Simulation summary

| Crystal | Symmetry | System | experiment | Method | Remark | Result |
|---|---|---|---|---|---|---|
| lanthanum aluminum hafnium oxide glass (Al/(La+Al+Hf) = 0.31, Hf/(La+Al+Hf) = 0.3) | - | - | - | r2SCAN+rVV10 | a learned potential made the glass | density 6.474 g cm⁻³; elastic modulus (E) 111.989 GPa; average coordination number of the cations 5.960; average bond length 2.217 Å; E_form -3.612 eV per atom |
| AgCu | R-3m, #166 | (11-20) face, 5.5-Å-thick slab | - | PET-MAD-S 1.6 (machine-learned potential) | - | γ_surf 1.26 J/m2 |
| Co2AlSi2 | P3m1, #156 | (11-20) face, spin polarization neglected | - | r2SCAN | - | work function φ 4.96 eV |
| NaHgCl3 | Pnma | - | - | r2SCAN+rVV10 | - | zz component of the Na electric-field-gradient tensor in its principal axis system -0.36 ×10²¹ V/m²; Na quadrupolar asymmetry parameter ηQ 0.90; magnitude of the Na quadrupole coupling constant 0.895 MHz; Na NQR frequency ν_NQR (highest line) 0.504 MHz |
| Gd2Si2O7 | C2/m, #12 | - | - | r2SCAN | - | highest spin magnetic moment among all atomic sites 6.921 μ_B |
| NaPb2NpTe4 | P2/m, #10 | - | - | r2SCAN+rVV10 | - | conduction-band effective mass along b 2.1 m0; electron effective mass at 5° from [101] 3.4 m0; electron effective mass at 6° from [10−1] 32 m0 |
| SrMg4Ag2 | P42/mnm, #136 | (001) face, 4.6-Å-thick slab | - | r2SCAN | doubtful | work function φ 3.41 eV |
| Rb4IrSbCl12 | P4/mmm | - | - | r2SCAN+rVV10 | - | number of electrons in occupied 5p states per Sb atom 2.2; number of electrons in occupied 3p states per Cl atom 5.5; centre of gravity of the occupied Cl 3p states with respect to the Fermi energy -3.25 eV |
| V3W2Al | P4/mmm, #123 | - | - | r2SCAN | - | mean atomic volume 14.4 Å³ per atom |
| SrHg2As2 | R-3m, #166 | - | - | optB88-vdW | - | lowest zone-centre optic mode frequency (negative when imaginary) 31.66 cm^-1 |
| Na3AgPu2Se6 | C2/m, #12 | - | - | r2SCAN+rVV10 | - | shortest Pu–Se distance 2.82 Å; shortest Ag–Se distance 2.91 Å; shortest Na–Se distance 2.92 Å |
| hexagonal diamond Si | - | +2% equibiaxial strain in (11-20) | unstrained Si (4-layer polytype, P63/mmc): highest zone-centre phonon 516 cm⁻¹ (powder, Raman at room temperature) | PBEsol | without LO-TO splitting | top zone-centre optical mode 493 cm^-1 |
| ZrO glass (atomic ratio Zr:O = 33.3:66.7) | - | osmium-on-zirconium substitution, site-averaged | - | HSE06 | this method missed its lab check; a learned potential made the glass | vertical level position in the gap measured from EV, charge change +2 to +1 2.81 eV; unrelaxed charge transition level, energy below E_CBM, +2 → +1 in the +2 geometry 2.40 eV; vertical level position in the gap measured from EV, charge change +1 to +2 0.37 eV; unrelaxed charge transition level, energy below E_CBM, +1 → +2 in the +1 geometry 4.84 eV; vertical level position in the gap measured from EV, charge change +1 to 0 3.50 eV; unrelaxed charge transition level, energy below E_CBM, +1 → 0 in the +1 geometry 1.71 eV |
| LiScP2O7 | P21, #4 | - | - | r2SCAN | - | RMS atomic displacement (P, a axis, 298 K) 0.074 Å; b-axis RMS displacement of P at 298 K 0.076 Å; root mean square atomic displacement (P, ∥ c, 298 K) 0.075 Å; RMS atomic displacement (O, a axis, 298 K) 0.101 Å; b-axis RMS displacement of O at 298 K 0.096 Å; root mean square atomic displacement (O, ∥ c, 298 K) 0.103 Å |
| Ti2FeAl3 | P63/mmc, #194 | - | - | r2SCAN | metallic, and in good metals electrons carry most of the heat | Pugh's ratio B/G 1.27; longitudinal sound velocity vL 7.76 km s⁻¹; shear-wave speed cs 4.81 km s⁻¹; mean acoustic wave velocity 5.30 km s⁻¹; TD 640 K; lower limit of lattice thermal conductivity 1.6 W m-1 K-1 |
| Ni3Au3Te8 | R-3m, #166 | - | - | HSE06 | - | theoretical VBM–CBM gap 0.00 eV |
| CrGaB2O6 | R-3 | Zn substituting for B, 1 in 8 | - | WC | - | net spin magnetic moment per cell 11 μ_B; highest spin magnetic moment among all atomic sites 2.629 μ_B |
| rhombohedral Sb | R-3m | - | C33 45 GPa (single crystal, 295 K), C44 39.5 GPa (single crystal, 298 K), C66 34.2 GPa (single crystal, 298 K) | AM05 | - | C33 46.6 GPa; C44 38.7 GPa; C66 38.6 GPa |
| La2Au3GaAl4 | P-4m2, #115 | - | - | r2SCAN | - | unscreened Drude ħω_p 4.76 eV; smallest eigenvalue of the unscreened plasma frequency tensor 3.33 eV; lowest plasmon frequency 13.02 eV; plasmonic quality factor −ε1/ε2 at 633 nm 0.04; absorptance averaged over the solar spectrum in the opaque limit 41 %; luminous transmittance of a 10 nm thick film 26 % |
| CsEuVS4 | P21/m, #11 | - | - | r2SCAN+rVV10 | - | average Bader volume per Cs atom 38.0 Å^3; average Bader volume per Eu atom 19.3 Å^3; average Bader volume per V atom 9.5 Å^3; average Bader volume per S atom 31.8 Å^3 |
| Tl2HfF6 | P-3m1, #164 | - | - | r2SCAN | - | electron density-of-states effective mass 0.96 m0; conduction band effective density of states Nc at 300 K 2.4e+19 cm⁻³; splitting between the lowest and second-lowest conduction bands 1.04 eV; effective hole mass 2.0 m0; mdh* 4.0 m0; effective density of states for holes at T = 300 K 2e+20 cm⁻³ |
| La2ThS5 | Pnma | - | - | HSE06 | - | electronic part of the relative permittivity (εel) 6.73; RI 2.59; birefringence 0.027; below-gap reflectance 0.197; electronic polarizability 30.6 Å³ per formula unit |
| CuAg2SnTe4 | I-42m, #121 | - | - | TM | - | electronic density of states near the Fermi level (within about 0.2 eV) 0.490 states/eV per atom |
| O1-NiO2 | P-3m1 | (0001) surface, ending in O over Ni, from the bulk band edges | - | HSE06 | - | CBM depth below vacuum 6.92 eV |